Computed values

[r2SCAN meta-GGA] AgZn2GaO4 [I-42m]: main Raman peak position = 652 cm⁻¹, area percentage of the strongest Raman peak = 45, scattering efficiency per unit path length and solid angle of the strongest Raman peak = 640 ×10⁻⁹ per cm per sr, total Raman scattering efficiency S = 1400 ×10⁻⁹ per cm per sr, average ion-clamped dielectric constant = 4.93
[r²SCAN+rVV10 and r²SCAN] InTe (indium(II) telluride) [R3m]: main Raman peak position = 91 cm⁻¹, area percentage of the strongest Raman peak = 94, scattering efficiency per unit path length and solid angle of the strongest Raman peak = 22000 ×10⁻⁹ per cm per sr, total Raman scattering efficiency S = 24000 ×10⁻⁹ per cm per sr, average ion-clamped dielectric constant = 8.56
[r2SCAN meta-GGA] Ba3GeO5 [P-43m]: main Raman peak position = 745 cm⁻¹, area percentage of the strongest Raman peak = 38, scattering efficiency per unit path length and solid angle of the strongest Raman peak = 94 ×10⁻⁹ per cm per sr, total Raman scattering efficiency S = 250 ×10⁻⁹ per cm per sr, average ion-clamped dielectric constant = 3.43
[r2SCAN meta-GGA] AuGaS2 [Cc]: main Raman peak position = 204 cm⁻¹, area percentage of the strongest Raman peak = 48, scattering efficiency per unit path length and solid angle of the strongest Raman peak = 2400 ×10⁻⁹ per cm per sr, total Raman scattering efficiency S = 5000 ×10⁻⁹ per cm per sr, average ion-clamped dielectric constant = 6.87
[r2SCAN meta-GGA] KYP4O12 (potassium yttrium polyphosphate) [P21]: main Raman peak position = 1183 cm⁻¹, area percentage of the strongest Raman peak = 21, scattering efficiency per unit path length and solid angle of the strongest Raman peak = 39 ×10⁻⁹ per cm per sr, total Raman scattering efficiency S = 180 ×10⁻⁹ per cm per sr, average ion-clamped dielectric constant = 2.58
[r2SCAN meta-GGA] ZnGaAlO4 [Imma]: main Raman peak position = 632 cm⁻¹, area percentage of the strongest Raman peak = 46, scattering efficiency per unit path length and solid angle of the strongest Raman peak = 16 ×10⁻⁹ per cm per sr, total Raman scattering efficiency S = 35 ×10⁻⁹ per cm per sr, average ion-clamped dielectric constant = 3.53
[r2SCAN meta-GGA] Mg2HgS3 [Fdd2]: main Raman peak position = 60 cm⁻¹, area percentage of the strongest Raman peak = 32, scattering efficiency per unit path length and solid angle of the strongest Raman peak = 390 ×10⁻⁹ per cm per sr, total Raman scattering efficiency S = 1200 ×10⁻⁹ per cm per sr, average ion-clamped dielectric constant = 4.86
[r2SCAN meta-GGA] Ca2GeO4 (dicalcium germanate) [Pnma]: main Raman peak position = 732 cm⁻¹, area percentage of the strongest Raman peak = 38, scattering efficiency per unit path length and solid angle of the strongest Raman peak = 72 ×10⁻⁹ per cm per sr, total Raman scattering efficiency S = 190 ×10⁻⁹ per cm per sr, average ion-clamped dielectric constant = 3.00
[r2SCAN meta-GGA] clinopyroxene magnesium metagermanate: main Raman peak position = 851 cm⁻¹, area percentage of the strongest Raman peak = 36, scattering efficiency per unit path length and solid angle of the strongest Raman peak = 100 ×10⁻⁹ per cm per sr, total Raman scattering efficiency S = 290 ×10⁻⁹ per cm per sr, average ion-clamped dielectric constant = 3.17
[r2SCAN meta-GGA] Ba3ZnB5O10(PO4) (BZBP) [Pmn21]: main Raman peak position = 926 cm⁻¹, area percentage of the strongest Raman peak = 16, scattering efficiency per unit path length and solid angle of the strongest Raman peak = 17 ×10⁻⁹ per cm per sr, total Raman scattering efficiency S = 110 ×10⁻⁹ per cm per sr, average ion-clamped dielectric constant = 2.88
[r2SCAN meta-GGA] Sn(SeO3)2 (stannic selenite) [Pa-3]: main Raman peak position = 536 cm⁻¹, area percentage of the strongest Raman peak = 43, scattering efficiency per unit path length and solid angle of the strongest Raman peak = 250 ×10⁻⁹ per cm per sr, total Raman scattering efficiency S = 590 ×10⁻⁹ per cm per sr, average ion-clamped dielectric constant = 3.24
[r2SCAN meta-GGA] ZnBeS2 [Cm]: main Raman peak position = 140 cm⁻¹, area percentage of the strongest Raman peak = 18, scattering efficiency per unit path length and solid angle of the strongest Raman peak = 47 ×10⁻⁹ per cm per sr, total Raman scattering efficiency S = 260 ×10⁻⁹ per cm per sr, average ion-clamped dielectric constant = 5.22
[r²SCAN+rVV10 and r²SCAN] CdZnSe2 [Cm]: main Raman peak position = 50 cm⁻¹, area percentage of the strongest Raman peak = 42, scattering efficiency per unit path length and solid angle of the strongest Raman peak = 200 ×10⁻⁹ per cm per sr, total Raman scattering efficiency S = 480 ×10⁻⁹ per cm per sr, average ion-clamped dielectric constant = 6.50
[r2SCAN meta-GGA] scheelite-type potassium metaperiodate: main Raman peak position = 810 cm⁻¹, area percentage of the strongest Raman peak = 46, scattering efficiency per unit path length and solid angle of the strongest Raman peak = 320 ×10⁻⁹ per cm per sr, total Raman scattering efficiency S = 690 ×10⁻⁹ per cm per sr, average ion-clamped dielectric constant = 2.64
[r²SCAN+rVV10 and r²SCAN] PbO (plumbous oxide) [Pmn21]: main Raman peak position = 173 cm⁻¹, area percentage of the strongest Raman peak = 57, scattering efficiency per unit path length and solid angle of the strongest Raman peak = 2600 ×10⁻⁹ per cm per sr, total Raman scattering efficiency S = 4700 ×10⁻⁹ per cm per sr, average ion-clamped dielectric constant = 6.63
[r2SCAN meta-GGA] γ-BIBO [P21/c]: main Raman peak position = 199 cm⁻¹, area percentage of the strongest Raman peak = 16, scattering efficiency per unit path length and solid angle of the strongest Raman peak = 140 ×10⁻⁹ per cm per sr, total Raman scattering efficiency S = 920 ×10⁻⁹ per cm per sr, average ion-clamped dielectric constant = 4.05 [measured: BiB3O6 (monoclinic, C2): electronic permittivity = 2.9 (single crystal, along b, 300 K, polarized IR reflectivity)]
[r2SCAN meta-GGA] Cs3Ga2F9 [P63/mmc]: main Raman peak position = 573 cm⁻¹, area percentage of the strongest Raman peak = 36, scattering efficiency per unit path length and solid angle of the strongest Raman peak = 19 ×10⁻⁹ per cm per sr, total Raman scattering efficiency S = 52 ×10⁻⁹ per cm per sr, average ion-clamped dielectric constant = 2.20
[r²SCAN+rVV10 and r²SCAN] BaMg2BiSb [P3m1]: main Raman peak position = 62 cm⁻¹, area percentage of the strongest Raman peak = 50, scattering efficiency per unit path length and solid angle of the strongest Raman peak = 2100 ×10⁻⁹ per cm per sr, total Raman scattering efficiency S = 4300 ×10⁻⁹ per cm per sr, average ion-clamped dielectric constant = 9.58
[r2SCAN meta-GGA] wolframite-type scandium orthoniobate [P2/c]: main Raman peak position = 505 cm⁻¹, area percentage of the strongest Raman peak = 13, scattering efficiency per unit path length and solid angle of the strongest Raman peak = 230 ×10⁻⁹ per cm per sr, total Raman scattering efficiency S = 1700 ×10⁻⁹ per cm per sr, average ion-clamped dielectric constant = 4.98
[r2SCAN meta-GGA] Sr5Zr3F22 [P21212]: main Raman peak position = 532 cm⁻¹, area percentage of the strongest Raman peak = 35, scattering efficiency per unit path length and solid angle of the strongest Raman peak = 23 ×10⁻⁹ per cm per sr, total Raman scattering efficiency S = 68 ×10⁻⁹ per cm per sr, average ion-clamped dielectric constant = 2.42